| compound | symmetry | system | functional | remark | result | measured |
|---|---|---|---|---|---|---|
| L12 ScAl₃ | - | -4.5% biaxial strain parallel to (110) | PET-OMAD-S (machine-learned potential) | - | V/N 15.8 Å³/atom | - |
| SrBiTaO6 | P312 | - | GGA-PBE | - | volumetric mass density 6.69 g/cm³; decomposition energy (negative if stable) 62 meV atom⁻¹; crystal binding energy relative to isolated atoms 5.59 eV/atom | - |
| Y₂HgO₄ | P3̄m1, trigonal | temperature: 300 | Boltzmann equation in PET-MAD, on a structure that the potential relaxed and DFT didn't | - | direction-averaged lattice thermal conductivity at room temperature from the phonon BTE with a machine-learning interatomic potential 7.44 W/mK; mean phonon thermal conductivity κ_ph at room temperature for isotopically pure material (Boltzmann transport, machine-learned force field) 7.49 W/mK; mean relative phonon linewidth at room temperature (BTE, machine-learning potential) 2.0 %; ratio of coherences' conductivity κ_C to total lattice thermal conductivity at room temperature (Boltzmann equation, machine-learned force field) 2 %; fractional four-phonon scattering rate Γ_4/Γ_tot of heat-carrying phonons at room temperature from the Boltzmann transport equation (BTE) using an ML interatomic potential 4 %; phonon mean free path at which the normalized cumulative κ_L reaches 0.5 (BTE with an MLFF, T = 300 K) 53.8 nm | - |
| ScZr2Sn | P4/mmm | - | r²SCAN | the magnetic order is undecided | maximum on-site magnetic moment 0.17 Bohr magnetons; volume magnetization μ_0M 0.00 T; Fermi-level spin polarization magnitude 0.0 %; energy change from FM to the most stable non-FM ordering -1 meV per magnetic atom | - |
| Sc₂TiN₃ | P3̄m1, trigonal | - | r²SCAN | - | lowest plasma energy E_p over electric-field directions 2.97 eV; flat-surface solar absorptance 56 %; T_vis (daylight, 200 nm thick film) 1 %; median-to-maximum ratio of the plasma frequencies along the three principal axes 1 | - |
| UZrO₄ | P4/mmm, tetragonal | - | r²SCAN | the magnetic order is undecided | maximum on-site magnetic moment 1.70 Bohr magnetons | - |
| ordered Al₀.₆₂₅In₀.₃₇₅P₀.₇₅As₀.₂₅ | C2, monoclinic | - | GGA-PBE | - | static relative permittivity 12.1 | - |
| hcp Mg | P6₃/mmc, hexagonal | +1.5% biaxial (0001) strain at constant perpendicular cell length | GGA-PBEsol | - | ρ_0λ within the basal plane 9.692 10⁻¹⁶ Ω m²; ρ × λ parallel to the c axis 9.176 10⁻¹⁶ Ω m²; strain energy 2.854 meV atom⁻¹; avg. in-plane stress (+ = tension) 1.272 GPa | - |
| anatase IrO₂ | - | - | anisotropic Eliashberg theory in PBEsol | - | critical temperature within the anisotropic Migdal–Eliashberg formalism 0.6 K | - |
| α-Sr₂CrO₄ | I4/mmm, tetragonal | u: 8.5, double counting: following, kelvin: 600 | PBEsol+DMFT at 600 K with U = 8.5 eV | - | percentage of magnetic-ion-derived states at the poorer edge of the DMFT gap E_g, reported as 0 if E_g is zero or set by a wide band 0.0 % | - |
| zinc-blende ZnTe | - | (110) slab, atoms: as cut | band alignment in G0W0 (on r²SCAN's bands) | - | surface IP (G0W0) 5.93 eV; depth of the G0W0 quasiparticle conduction band edge below the vacuum level 3.29 eV | surface ionisation energy 5.75 eV ((110) face); ZnTe (F-43m): surface electron affinity 3.5 eV (approximate value) |
| cristobalite-type GeO₂ | P4₁2₁2, tetragonal | - | PET-OMAD-S (machine-learned potential) | without LO-TO splitting | top zone-centre optical mode 903 1/cm | GeO2 (rutile, P42/mnm): highest zone-centre phonon 870 cm⁻¹ (B2g Raman) |
| ordered Mo₀.₅W₀.₅C | P3̄m1, trigonal | - | rSCAN | doubtful | Fermi velocity averaged over the Fermi surface 3.685 10⁵ m/s | - |
| cubic GaP | - | +1.6% biaxial (001) strain at constant perpendicular cell length | GW (G₀W₀@PBE) | - | computed E_g 2.06 eV | unstrained GaP (F-43m): band gap 2.24 eV (300 K) |
| SrF2 | Pnma | - | r²SCAN | - | volumetric mass density 4.74 g/cm³; decomposition energy (negative if stable) 27 meV atom⁻¹; crystal binding energy relative to isolated atoms 5.40 eV/atom | SrF2 (Fm-3m): cohesive energy 5.28 eV per atom (heats of formation); SrF2 (fluorite, Fm-3m): density 4.24 g/cm³ |
| SrMg₅P₄ | I4̄m2, tetragonal | - | LAK | - | volumetric mass density 2.48 g/cm³; decomposition energy (negative if stable) 123 meV atom⁻¹ | - |